With PBE+D3, we obtain for GdRh2Si2 (space group I4/mmm) an atomic volume of 16 A^3/atom.
Calculations on tetragonal Bi1 O1 Se1 (space group I4/mmm) with r²SCAN yield an atomic volume of 21 A^3/atom.
Calculations on trigonal C6 Fe1 P6 Pb2 (space group P-3) with rVV10 yield an atomic volume of 23 A^3/atom.
With r²SCAN, we obtain for cubic francium silver gallium fluoride Fr2AgGaF6 (space group Fm-3m) an atomic volume of 18 A^3/atom.
In the lab, unstrained MgGeO3 (R-3) shows a volume of 9.67 Å³/atom (diffraction). Calculations on ilmenite-type MgGeO3 (uniaxial strain ε = -2% along [0001]) with r²SCAN yield an atomic volume of 10 A^3/atom.
Calculations on hexagonal intermetallic TiMoCo6 (space group P-6m2) ((0001) plane strained biaxially by -2%) with r²SCAN yield an atomic volume of 11 A^3/atom.
Calculations on hexagonal Al1 C2 Si1 W2 (space group P63/mmc) with TM yield an atomic volume of 11 A^3/atom.
With r²SCAN, we obtain for MgAu6Zn5 (space group Immm) an atomic volume of 16 A^3/atom.
Calculations on triclinic Co1 Lu2 O14 S2 Te2 (space group P-1) with r2SCAN+U yield an atomic volume of 14 A^3/atom.
Calculations on tetragonal As1 Cu1 F1 Pu1 (space group P4/nmm) with r²SCAN yield an atomic volume of 17 A^3/atom.
With r²SCAN, we obtain for tetragonal intermetallic Pt6CuAl (space group P4/mmm) an atomic volume of 15 A^3/atom.
Calculations on orthorhombic intermetallic In5Ga3 (space group Cmmm) with r²SCAN yield an atomic volume of 23 A^3/atom.
Calculations on monoclinic yttrium scandium carbide Y3Sc3C2 (space group C2) with r²SCAN yield an atomic volume of 23 A^3/atom.
Calculations on PbS2 (space group I4/mcm) with PET-MAD-S 1.6 (machine-learned potential) yield an atomic volume of 24 A^3/atom.
As measured, HfO2 (P21/c) has a volume of 11.53 Å³/atom (diffraction). Calculations on tetragonal hafnium oxide HfO2 (space group P4/nbm) with MACE-MPA-0 (machine-learned potential) yield an atomic volume of 11 A^3/atom.
Calculations on K2TiTeO6 (space group Fm-3m) with r²SCAN yield an atomic volume of 12 A^3/atom.